## Cs3CaIn3I8 (R-3m)
r2SCAN+rVV10 results
number of 5p electrons per cesium atom in filled states: 6.0
Cs 5p-band center vs. VBM (occupied states): -8.14 eV
number of 5s electrons per indium atom in filled states: 2.0
In 5s-band center vs. VBM (occupied states): -2.54 eV
number of 5p electrons per indium atom in filled states: 0.9
number of 5p electrons per iodine atom in filled states: 5.5

## copper aluminum disulfide (110) [I-42d]/yttrium oxide (110) [Ia-3] stack
r2SCAN+rVV10 with HSE06 band edges results
VBO (CuAlS2 relative to Y2O3): 2.89 eV
CBO (CuAlS2 relative to Y2O3): 0.344 eV

## Rb2TlAlSb2 (Ibam)
r2SCAN+rVV10 results
V/N: 36 Å³ per atom

## orthorhombic barium palladium chloride BaPdCl4 (Pbcn, no. 60)
r2SCAN+rVV10 results
convex hull distance ΔE_hull: 16 meV/atom
E_coh: 3.84 eV/atom
crystal density: 4.02 g cm⁻³

## orthorhombic intermetallic CoAgCu4 (Amm2, no. 38), superlattice period 1 + 1
SCAN+rVV10 results
density of electronic states g(E) within roughly 0.4 eV on either side of the Fermi level: 0.364 states/eV per atom
DOS spin polarization near E_F: -16.62 %
largest local spin magnetic moment μ_spin: 1.784 Bohr magnetons

## Cs3NaPu2Br9 (P-3m1)
r2SCAN+rVV10 results
Fermi-level DOS including spin-orbit effects: 0.46 per eV per atom

## YSc2N3 (P-3m1)
HSE06 results
theoretical minimum direct energy gap: 1.76 eV

## CdHg3STe3 (Amm2)
r2SCAN results
cell length a: 4.529 Å
b lattice parameter: 9.075 Å
cell parameter along the c axis: 12.83 Å
crystal density: 7.112 g cm⁻³
avg. NN distance r_NN: 2.711 Å
minimum first-shell coordination distance d_min of S: 2.627 Å

## monoclinic C8H9NS (P2_1/c, no. 14)
r2SCAN+rVV10 results
magnitude of C_Q(S): 30.4 MHz
highest pure quadrupole resonance frequency of sulfur: 17.4 MHz

## monoclinic strontium ruthenium oxide SrRuO3 (C2/m, no. 12)
r2SCAN results
magnitude of C_Q(Ru): 95.3 MHz
highest pure quadrupole resonance frequency of ruthenium: 27.9 MHz

## hexagonal CoSiN2 (P6_3/mmc, no. 194), constrained to the CoCN2 lattice
vdW-DF2 results
minimum optical phonon frequency ω_min at the Γ point (imaginary modes negative): -248.9 cm⁻¹

## orthorhombic lanthanum silicide La3Si (Cmcm, no. 63)
r2SCAN results
shear modulus of elasticity: 18.8 GPa
modulus of elasticity: 47.6 GPa
ν: 0.27
crystal density: 5.63 g cm⁻³
K: 33.4 GPa
universal anisotropy index A^U: 0.49

## cubic intermetallic CeSn3 (Pm-3m, no. 221)
MS2 results
V/N: 26 Å³ per atom
measured: volume 26.14 Å³/atom (diffraction)

## wurtz-stannite Cu2ZnSiS4
HSEsol results
theoretical minimum direct energy gap: 2.68 eV
measured: smallest direct gap 3.39 eV (wurtz-stannite, single crystal, E perpendicular to c, extrapolated to 0 K, piezoreflectance)

## monoclinic lanthanum bismuth oxide La3BiO3 (C2/m, no. 12), hole transport
r2SCAN+SOC results
remark: The undoped crystal's own electrons and holes change the coefficient by 10 μV/K or more up to 10¹⁸ per cm³ at 600 K and up to 10¹⁹ at 900 K, and the second set's often at heavier doping and lower temperature too. Those values hang on the gap, and on giving electrons and holes the same relaxation time. r2SCAN usually makes a gap too narrow. HSE06 gives these bands a gap of 0.89 eV
peak τ-scaled power factor σS²/τ at room temperature under the constraint abs(S) ≥ 100 μV K⁻¹: 16 ×10¹⁰ W/(m K² s)

## Ba2Pt4ZnSn3 (P-4m2)
r2SCAN results
crystal density: 10.4 g cm⁻³